Computed values

Formula; Symmetry; Case; Method; Remark; Result; measured
tetragonal AcRuPN; P4/nmm; -; DFT (r2SCAN); -; "zz component of the Ac electric-field-gradient tensor in its principal axis system -21.2 ×10²¹ V/m²; EFG asymmetry parameter η at the Ac site 0.00; zz component of the Ru electric-field-gradient tensor in its principal axis system 1.56 ×10²¹ V/m²; EFG asymmetry parameter η at the Ru site 0.00; Ru quadrupolar coupling constant C_Q (absolute value) 17.3 MHz; highest Ru NQR frequency 5.19 MHz"; -
trigonal PbAs₂O₆; P3̄1m; point defect Hᵢ; r2SCAN with HSE06 band edges; -; "no. of unpaired electrons for defect charge +1 0.00; no. of unpaired electrons for defect charge 0 1; no. of unpaired electrons for defect charge -1 0.00"; -
RbHoO₂(101̄4) on top of SiO₂(110) [I4̄2d]; -; -; r2SCAN+rVV10 with HSE06 band edges; 4f levels left out; "valence band discontinuity ΔE_v (positive if higher in RbHoO₂) 3.70 eV; conduction band discontinuity ΔE_c (positive if higher in RbHoO₂) 0.93 eV"; -
α-silver antimony sulfide; C2/c; initial space group Cc; DFT (PBEsol); -; average volume per atom 22.1 Å3/atom; volume = 23.17 Å³/atom (diffraction)
Na2Ba2UO2S4; P-1; N on O's site, in the growth that favours it most; r2SCAN with HSE06 band edges; further charges may be stable; "formation energy in the 0 charge state with the Fermi level at the valence band maximum 2.56 eV; formation energy in the -1 charge state with the Fermi level at the valence band maximum 3.43 eV"; -
orthorhombic Mg₆Au₅Ge; Cmmm; -; DFT (r2SCAN); -; "average volume of magnesium atoms by Bader partitioning 5.8 Å^3; average volume of gold atoms by Bader partitioning 29.9 Å^3; average volume of germanium atoms by Bader partitioning 28.1 Å^3"; -
orthorhombic Pt₅Ga₂Al; Pbam; -; DFT (r2SCAN); -; "Pt 5d contribution to N(E_F) in states per eV per Pt atom 0.24; Ga 4s contribution to N(E_F) in states per eV per Ga atom 0.036; Ga 4p contribution to N(E_F) in states per eV per Ga atom 0.25; Al 3p contribution to N(E_F) in states per eV per Al atom 0.092"; -
orthorhombic Zr₂Tc; Cmcm; -; DFT (r2SCAN); -; "λ_dip (reflectance) 610 nm; dip reflectance 52 %"; -
tetragonal Nb₂Rh₉Pd; P4/mmm; -; DFT (r2SCAN); -; "Nb 4d orbital occupancy per atom 4.0; barycentre of the filled part of the Nb 4d band referenced to the Fermi energy -3.26 eV; Rh 4d orbital occupancy per atom 8.2; barycentre of the filled part of the Rh 4d band referenced to the Fermi energy -2.92 eV; Pd 4d orbital occupancy per atom 9.2; barycentre of the filled part of the Pd 4d band referenced to the Fermi energy -3.15 eV"; -
UFe8Al4; I4/mmm; -; DFT (r2SCAN); -; "plasma energy ħω_p 3.19 eV; root mean square (RMS) electron velocity on the Fermi surface 3.07 ×10⁵ m/s; product of resistivity and mean free path 18.1 ×10⁻¹⁶ Ω m²; lowest plasma frequency ω_p 3.06 eV; ω_p,max 3.25 eV; ρ × λ (best axis) 16.1 ×10⁻¹⁶ Ω m²"; -
orthorhombic Ba₃Ga₂Si₃; Cmcm; -; DFT (r2SCAN); -; "average volume of barium atoms by Bader partitioning 29.1 Å^3; average volume of gallium atoms by Bader partitioning 24.1 Å^3; average volume of silicon atoms by Bader partitioning 29.0 Å^3"; -
rhombohedral CoMoF₆; R3̄; -; r2SCAN+U; -; "slope of E_g versus pressure 20.1 meV/GPa; computed hydrostatic deformation potential of the gap (dE_g/dlnV) -0.44 eV; computed hydrostatic deformation potential of the lowest direct gap (dE/d ln V) -0.44 eV; normalized volume derivative of the magnetic moment, (V/M)(dM/dV) 0.03; inverse volume compressibility 22.2 GPa"; -
tetragonal Au₂Cu₂TiS₄; I4̄2m; cell parameters taken from Ag₂Cu₂TiS₄; DFT (r2SCAN); -; computed E_g^dir 1.205 eV; -
Bi2O3; P-3m1; (01-11) surface; DFT (r2SCAN); -; surface IP 4.81 eV; -
monoclinic K₄AgTeS₂(112̄); C2; -; DFT (r2SCAN); -; surface energy per unit area 0.22 J/m²; -
delafossite copper gallium oxide; -; point defect N_O; r2SCAN with HSE06 band edges; -; "no. of unpaired electrons for defect charge 0 1; no. of unpaired electrons for defect charge -1 0.00"; -
orthorhombic EuZnGeS₄; Fddd; -; r2SCAN0; -; magnetization M 0.50 μB per atom; -
monoclinic Hg₂As₃Br; C2/c; valence-band holes; HSE06 + spin-orbit coupling; -; maximum power factor per unit relaxation time (PF/τ) for Seebeck magnitudes ≥ 100 μV/K at 300 K 8.9 ×10¹⁰ W/(m K² s); -
triclinic C₄H₆CdClN₂O₄P; P1̄; -; r2SCAN+rVV10 shifted to the HSE06 gap; -; "refractive index at 53° from [001] at a wavelength of 589 nm 1.65; index of refraction at 589 nm along a principal axis tilted 54° from b 1.82; refractive index at 37° from [001] at a wavelength of 589 nm 1.91"; -
monoclinic ScSi₄B₁₈C; C2/m; -; hybrid DFT (HSE06); -; computed band gap 1.64 eV; -
tetragonal Y₂MgGeC; P4/mmm; -; DFT (r2SCAN); -; "lightness (L*) 74; colour parameter a* -2; b* (CIELAB color) 4; C* 5"; -
monoclinic BaZn₂(AsO₄)₂; P2₁/c; -; DFT (r2SCAN); -; "E_hull 0.0 meV atom⁻¹; cohesive energy of the solid 4.46 eV per atom; mass density 4.36 g/cm³"; -
orthorhombic InSiP₃; Pnma; point defect C_P, 4c site at fractional coordinates (0.13, 0.25, 0.1), growth optimized for forming this defect; r2SCAN with HSE06 band edges; -; formation energy (E_F = E_g/2) 1.84 eV; -
Ca2NI; P63/mmc; -; DFT (r2SCAN); -; average volume per atom 22.7 Å3/atom; -